First-principles data

TaRu6Al5 (space group Cmmm, #65)
functional: r2SCAN
elastic tensor component C44: 133 GPa
elastic tensor component C55: 126 GPa
elastic tensor component C66: 110 GPa

CsHBr2 (space group I4/mcm, #140), +2.25% shear strain between [110] and [001]
functional: DD-r2SCANH
calculated E_gap: 7.34 eV

TlVN2 (space group Fd-3m, #227)
functional: SG4
K0: 117 GPa

Nb2RuB2 (space group P4/mbm)
functional: r2SCAN
Ru quadrupolar coupling constant CQ (absolute value): 15.8 MHz
Ru NQR frequency ν_NQR (highest line): 4.74 MHz
principal EFG component Vzz at the B site: -0.18 ×10²¹ V/m²
B-site field-gradient asymmetry parameter: 0.49
B quadrupolar coupling constant CQ (absolute value): 0.175 MHz
B NQR frequency ν_NQR (highest line): 0.091 MHz

vysotskite (PdS) (space group P42/m), P on S's site, in the growth that favours it most
functional: r2SCAN with HSE06 band edges
formation energy E_f of the defect with charge +1 for a Fermi level at the top of the valence band: 0.42 eV
formation energy E_f of the defect with charge 0 for a Fermi level at the top of the valence band: 1.09 eV
formation energy E_f of the defect with charge -1 for a Fermi level at the top of the valence band: 1.87 eV

Rb2Sr2UO6 (space group C2/m, #12)
functional: r2SCAN
dNN(U–O): 2.09 angstrom
dNN(Sr–O): 2.49 angstrom
dNN(Rb–O): 2.90 angstrom

hafnium ditelluride (space group P63mc, #186)
functional: PET-OMAD-S (machine-learned potential)
remark: doubtful: it includes the strain energy of another functional's geometry
E_f: -0.82 eV per atom

Zn2SnSiAs2P2 (space group P1)
functional: HSE06
calculated E_gap: 1.82 eV

glassy La17.8Nb13.2Ba4.6O64.3
functional: r2SCAN+rVV10
remark: a learned potential made the glass
material density: 5.58 g/cc

Mg8Hg6AlRuTe16 (space group Cm, #8)
functional: r2SCAN+rVV10
K0: 41 GPa

RuAl2 (space group Cmcm)
functional: PBEsol+DMFT
largest local d moment surviving at long times in the paramagnet: 0.092 μ_B
largest instantaneous d-shell moment m_inst: 1.386 μ_B
effective mass enhancement: 1.121

aluminum tetraoxycarbide (space group Cmc21, #36), -2% uniaxial strain along [010]
functional: r2SCAN
frequency of the lowest Γ-point optical mode (negative values denote imaginary frequencies): 160.8 cm⁻¹
one-third of the trace of the high-frequency dielectric tensor: 3.156
mean long-wavelength refractive index: 1.777
experimental value: unstrained Al4CO4 (orthorhombic): refractive index 1.985 (at 589 nm, least principal value)

wurtzite beryllium selenide (space group P63mc, #186)
functional: r2SCAN
wavenumber of the most intense Raman band: 492 cm⁻¹
area percentage of the strongest Raman peak: 38
Raman scattering efficiency of the most intense mode: 88 ×10⁻⁹ per cm per sr
Raman efficiency (total): 230 ×10⁻⁹ per cm per sr
average electronic dielectric constant: 5.56
experimental value: BeSe (F-43m): electronic permittivity 6.1

KPb2I5 (space group I4/mcm, #140)
functional: r2SCAN+rVV10
cell volume per atom: 37.9 Å³ per atom

CuNiO2 (space group C2/m, #12)
functional: r2SCAN
DOS near EF (about ±0.4 eV): 0.427 states/eV per atom
spin polarisation in the vicinity of the Fermi level: 93.17 %
largest single-site spin moment (m_max): 1.099 μ_B

BiSb3W2O12 (space group Cm, #8)
functional: r2SCAN
remark: doubtful: it includes the strain energy of another functional's geometry
E_f: -1.76 eV per atom